Simulation summary

2H-molybdenum(IV) telluride
functional: rev-vdW-DF2
mean atomic volume: 26 Å³ per atom
measured: volume 24.96 Å³/atom (diffraction)

Ca2ZnIn5 in I4/mmm, tetragonal
functional: r²SCAN
unscreened free-electron (Drude) plasma energy: 6.43 eV
smallest principal Drude plasma energy ħω_p: 6.34 eV
energy of the lowest plasmon mode: 11.61 eV
localized surface plasmon resonance quality factor −ε1/ε2 at 633 nm: 1.8
solar-weighted absorptance of an optically thick sample: 17 %
luminous transmittance of a 10 nm thick film: 22 %

SrIn2Sn6 in Cmmm
functional: r²SCAN
ratio of absorption cross-section to particle volume for a small sphere suspended in water at wavelengths of 400 to 700 nm: 8.6 μm²/μm³
ratio of absorption cross-section to particle volume for a small sphere suspended in water at wavelengths of 700 to 1350 nm: 1.9 μm²/μm³

CuBSe2 in Pna21, Si on B's site, in the growth that favours it most
functional: r2SCAN with HSE06 band edges
formation energy (EF = Eg/2): 1.88 eV

La2BeSiO6 in Fm-3m, cubic
functional: r²SCAN
bulk modulus B: 213 GPa

cupric selenite in P-1, triclinic
functional: r²SCAN
net magnetization: 0.0 μB per atom
measured: CuSeO3 (Pnma): saturation moment per atom 0.16 μB (powder, SQUID magnetometry in 1 T)

Sr10(AsO4)6(O2) in P-6, hexagonal
functional: derived from HSE06, and from the study of self-trapping (r2SCAN+rVV10, with the carrier's self-interaction removed), with any spin-orbit correction
calculated energy gap, corrected for any spin-orbit coupling, minus the depth of the self-trapped hole (STH) state measured from the VBM: 0.98 eV

D019 Fe3Sn in P63/mmc
functional: r²SCAN
bulk modulus B: 116 GPa

NbVMn in Amm2, orthorhombic
functional: r²SCAN
plasma frequency: 1.39 eV
Fermi-surface rms average of vF: 1.19 ×10⁵ m/s
ρ0λ product: 33.4 ×10⁻¹⁶ Ω m²
ħω_p,min: 1.34 eV
ħω_p (max): 1.46 eV
product of resistivity and electron mean free path along the most favourable axis: 31.8 ×10⁻¹⁶ Ω m²

Na2TlNbO4 in I-42m, tetragonal, +2% (110) biaxial strain, out-of-plane dimension fixed
functional: mTASK
electron effective mass: 0.77 m0

MgAs2 in I4122, tetragonal
functional: r²SCAN
avg. Bader vol. (Mg): 7.6 Å^3
avg. Bader vol. (As): 32.5 Å^3

CaY4Te5 in I4/m, tetragonal
functional: r2SCAN+rVV10
ρ × λ (worst axis): 19.1 ×10⁻¹⁶ Ω m²

Ag2NbO3 in P-3, trigonal
functional: r²SCAN
volumetric mass density: 6.74 g/cm^3
decomposition energy (negative if stable): 15 meV/atom
cohesive energy of the solid: 5.18 eV per atom
DOS at the Fermi level: 0.04 per eV per atom

BeSiAsP in I212121, orthorhombic, electrons as charge carriers
functional: HSE06 + SOC
(S²σ/τ)_max at T = 300 K subject to abs(S) ≥ 100 μV/K: 2.8 ×10¹⁰ W/(m K² s)
(S²σ/τ)_max at T = 600 K subject to abs(S) ≥ 100 μV/K: 16 ×10¹⁰ W/(m K² s)
(S²σ/τ)_max at T = 900 K subject to abs(S) ≥ 100 μV/K: 45 ×10¹⁰ W/(m K² s)

Li2HgSiSe4(100) in I-42m, tetragonal, 8.6 Å thick
functional: HSE
calculated energy band gap: 1.4 eV

titanium trisulphide in Cmcm, orthorhombic
functional: HSE06+D3(BJ)
calculated direct band gap: 1.020 eV
measured: TiS3 (P21/m): optical gap 1.07 eV (at an unstated temperature, from the photocurrent's spectrum, on interconnected ribbons)

C12H24Cl4CuN6O8S2 in P-1
functional: r2SCAN+rVV10 shifted to the HSE06 gap
refractive index at 589 nm for light polarized at 19° to b: 1.57
refractive index at 589 nm for light polarized at 26° to a: 1.78
n at 589 nm along the indicatrix axis 20° from the crystallographic c axis: 1.88

Mg2Ga2S5 in P-3m1, trigonal
functional: LDA
calculated energy band gap: 1.1 eV

CaLa2ZrO6 in R3, rhombohedral
functional: r²SCAN
energy above the convex hull: 23 meV/atom
cohesive energy of the solid: 6.90 eV per atom
volumetric mass density: 5.59 g/cm^3

Ni5Pd2Pt5 in C2/m
functional: r²SCAN
magnetic polarization J: 0.51 T
spin polarisation at the Fermi level: -62 %

NH4ScAs2O7 in P21/c, monoclinic
functional: r²SCAN
Vzz(N): -0.50 ×10²¹ V/m²
N quadrupolar asymmetry parameter ηQ: 0.66
magnitude of the N quadrupole coupling constant: 0.247 MHz
highest pure quadrupole resonance frequency of nitrogen: 0.226 MHz
Vzz(Sc): 1.34 ×10²¹ V/m²
Sc quadrupolar asymmetry parameter ηQ: 0.44

Ce3YS4 in Pm-3m, cubic
functional: r²SCAN
dNN(Ce–S): 2.87 Å
dNN(Y–S): 2.87 Å

NaGaSTe in Cc, monoclinic
functional: r²SCAN
εs: 9

C10H12O3 in P-1, triclinic
functional: r2SCAN+rVV10
energy above the convex hull: 156 meV/atom
cohesive energy of the solid: 4.85 eV per atom
volumetric mass density: 1.37 g/cm^3